Calculated properties

crystal  symmetry  measured  method  remark  result
strontium zirconium trioxide  Cmcm, #63  -  HSE06  -  electronic contribution to the dielectric constant 4.01; refraction index 2.00; birefringence 0.015; reflectance in the transparent region below the gap 0.112; electronic polarisability 8.33 Å³ per formula unit
W3CsBr3Cl4  P-31c, #163  -  r2SCAN+U and r2SCAN+U+rVV10  -  electronic contribution to the dielectric constant 3.77; refraction index 1.94; birefringence 0.009; reflectance in the transparent region below the gap 0.102; electronic polarisability 36.8 Å³ per formula unit; highest longitudinal-optic (LO) polar mode frequency 324 1/cm
ZnAg6F8  R-3, #148  -  r²SCAN  -  electronic contribution to the dielectric constant 3.75; lattice contribution to the permittivity ε_latt 7.98; refraction index 1.94; birefringence 0.067; reflectance in the transparent region below the gap 0.102; electronic polarisability 23.5 Å³ per formula unit
CuAg2PO4  P1, #1  -  HSE06  -  electronic contribution to the dielectric constant 4.03; refraction index 2.01; birefringence 0.095; reflectance in the transparent region below the gap 0.112; electronic polarisability 12.2 Å³ per formula unit
NiNbO4  I41md  -  r2SCAN+U and HSE06  -  electronic contribution to the dielectric constant 7.16; lattice contribution to the permittivity ε_latt 59.0; refraction index 2.68; birefringence 0.583; reflectance in the transparent region below the gap 0.208; electronic polarisability 10.3 Å³ per formula unit
Ba4SbAsO  I4mm, #107  -  r2SCAN and r2SCAN+rVV10  -  electronic contribution to the dielectric constant 7.72; lattice contribution to the permittivity ε_latt 18.1; refraction index 2.78; birefringence 0.051; reflectance in the transparent region below the gap 0.221; electronic polarisability 39.8 Å³ per formula unit
AlAgGeSe4  I-4, #82  -  r2SCAN and r2SCAN+rVV10  -  electronic contribution to the dielectric constant 6.60; lattice contribution to the permittivity ε_latt 2.37; refraction index 2.57; birefringence 0.032; reflectance in the transparent region below the gap 0.193; electronic polarisability 27.7 Å³ per formula unit
MnCaOSe  Cmc21, #36  -  r2SCAN and HSE06  -  electronic contribution to the dielectric constant 4.66; lattice contribution to the permittivity ε_latt 5.20; refraction index 2.16; birefringence 0.125; reflectance in the transparent region below the gap 0.134; electronic polarisability 10.2 Å³ per formula unit
Mg3TeO6  R-3  -  HSE06  -  electronic contribution to the dielectric constant 3.04; refraction index 1.74; birefringence 0.014; reflectance in the transparent region below the gap 0.073; electronic polarisability 10.6 Å³ per formula unit
SnGeO4  Cmmm  -  HSE06  -  electronic contribution to the dielectric constant 3.94; refraction index 1.99; birefringence 0.089; reflectance in the transparent region below the gap 0.109; electronic polarisability 7.57 Å³ per formula unit
AlGaSe2  I4/mcm, #140  -  HSE06  -  electronic contribution to the dielectric constant 8.76; refraction index 2.96; birefringence 0.093; reflectance in the transparent region below the gap 0.245; electronic polarisability 16.4 Å³ per formula unit
magnesium hafnate  R-3, #148  -  r²SCAN  -  electronic contribution to the dielectric constant 3.71; lowest optical phonon frequency ω_opt(Γ) 131 1/cm; highest zone-centre phonon wavenumber with the longitudinal-optical (LO) correction 718 1/cm
PdB2S4O16  P-1, #2  -  HSE06  -  electronic contribution to the dielectric constant 2.57; refraction index 1.60; birefringence 0.145; reflectance in the transparent region below the gap 0.054; electronic polarisability 23.0 Å³ per formula unit
strontium mononitride  C2/m, #12  -  HSE06  -  electronic contribution to the dielectric constant 6.75; refraction index 2.60; birefringence 0.515; reflectance in the transparent region below the gap 0.197; electronic polarisability 6.71 Å³ per formula unit
orthorhombic perovskite CoNaF3  -  refractive index 1.455 (at 589 nm)  r2SCAN+U and HSE06  -  electronic contribution to the dielectric constant 2.18; lattice contribution to the permittivity ε_latt 5.35; refraction index 1.48; birefringence 0.004; reflectance in the transparent region below the gap 0.037; electronic polarisability 3.94 Å³ per formula unit
Sn3O4  P42/mbc  -  r²SCAN  -  electronic contribution to the dielectric constant 5.15; lattice contribution to the permittivity ε_latt 7.82; refraction index 2.27; birefringence 0.033; reflectance in the transparent region below the gap 0.151; electronic polarisability 16.2 Å³ per formula unit
InScMnS3  Cmcm, #63  -  r2SCAN and HSE06  has imaginary modes  electronic contribution to the dielectric constant 7.96; refraction index 2.82; birefringence 0.037; reflectance in the transparent region below the gap 0.227; electronic polarisability 22.1 Å³ per formula unit; highest longitudinal-optic (LO) polar mode frequency 384 1/cm
Na3Sm4BiRh5Ta3O24  P21/m  -  r²SCAN  -  electronic contribution to the dielectric constant 7.19; minimum optical vibrational frequency 39 1/cm; highest zone-centre phonon wavenumber with the longitudinal-optical (LO) correction 924 1/cm; maximum principal value of the tantalum Born effective charge tensor 11.71 e; maximum principal refractive index n_max 2.71
In2Te2Se  Cc, #9  -  HSE06  -  electronic contribution to the dielectric constant 7.70; refraction index 2.77; birefringence 0.081; reflectance in the transparent region below the gap 0.221; electronic polarisability 28.0 Å³ per formula unit
PdZnCuF6  P-31c, #163  -  HSE06  -  electronic contribution to the dielectric constant 2.68; refraction index 1.64; birefringence 0.018; reflectance in the transparent region below the gap 0.058; electronic polarisability 9.39 Å³ per formula unit
CdSnTeO6  P312  -  HSEsol  -  electronic contribution to the dielectric constant 3.63; lowest optical phonon frequency ω_opt(Γ) 115 1/cm; highest zone-centre phonon wavenumber with the longitudinal-optical (LO) correction 741 1/cm
CaMn2O10P2  Fddd, #70  -  HSE06  -  electronic contribution to the dielectric constant 5.15; refraction index 2.27; birefringence 0.543; reflectance in the transparent region below the gap 0.151; electronic polarisability 21.9 Å³ per formula unit
AgYSe2  P212121, #19  -  HSE06  -  electronic contribution to the dielectric constant 7.13; refraction index 2.67; birefringence 0.123; reflectance in the transparent region below the gap 0.207; electronic polarisability 16.0 Å³ per formula unit
CrHgPb2O6  P-1, #2  -  HSE06  -  electronic contribution to the dielectric constant 4.66; refraction index 2.16; birefringence 0.203; reflectance in the transparent region below the gap 0.134; electronic polarisability 21.4 Å³ per formula unit
molybdenum(IV) selenide  R3m, #160  MoSe2 (2H, P63/mmc): electronic permittivity 17.1 (in the basal plane, infrared reflectivity)  HSE06+D3  -  electronic contribution to the dielectric constant 13.52; lowest optical phonon frequency ω_opt(Γ) 183 1/cm; highest zone-centre phonon wavenumber with the longitudinal-optical (LO) correction 378 1/cm
cubic Sc2O3  Ia-3  electronic permittivity 4 (square of refractive index), refractive index 1.9943 (single crystal, at 589.3 nm, small-prism refractometry)  r²SCAN  -  electronic contribution to the dielectric constant 4.26; lattice contribution to the permittivity ε_latt 11.4; refraction index 2.06; birefringence 0.000; reflectance in the transparent region below the gap 0.121; electronic polarisability 7.39 Å³ per formula unit
Sr2SiSe4  Ama2, #40  -  r2SCAN and r2SCAN+rVV10  -  electronic contribution to the dielectric constant 5.09; lattice contribution to the permittivity ε_latt 5.41; refraction index 2.26; birefringence 0.063; reflectance in the transparent region below the gap 0.149; electronic polarisability 27.2 Å³ per formula unit
CoZn2O4  P4122, #91  -  HSE06  -  electronic contribution to the dielectric constant 5.90; refraction index 2.43; birefringence 0.065; reflectance in the transparent region below the gap 0.174; electronic polarisability 10.4 Å³ per formula unit
CuEr2B4O10  P21/c, #14  -  HSE06  -  electronic contribution to the dielectric constant 3.46; refraction index 1.86; birefringence 0.053; reflectance in the transparent region below the gap 0.090; electronic polarisability 16.3 Å³ per formula unit
V3CuO8  P-1, #2  -  PBEsol+U  -  electronic contribution to the dielectric constant 6.21; lattice contribution to the permittivity ε_latt 11.9; refraction index 2.49; birefringence 0.278; reflectance in the transparent region below the gap 0.183; electronic polarisability 23.0 Å³ per formula unit
GaLi3SiO5  Pna21, #33  -  r²SCAN  -  electronic contribution to the dielectric constant 2.77; lattice contribution to the permittivity ε_latt 3.47; refraction index 1.66; birefringence 0.029; reflectance in the transparent region below the gap 0.062; electronic polarisability 8.96 Å³ per formula unit
PtZnTeO6  P-31c, #163  -  HSE06  -  electronic contribution to the dielectric constant 4.75; refraction index 2.18; birefringence 0.373; reflectance in the transparent region below the gap 0.138; electronic polarisability 13.5 Å³ per formula unit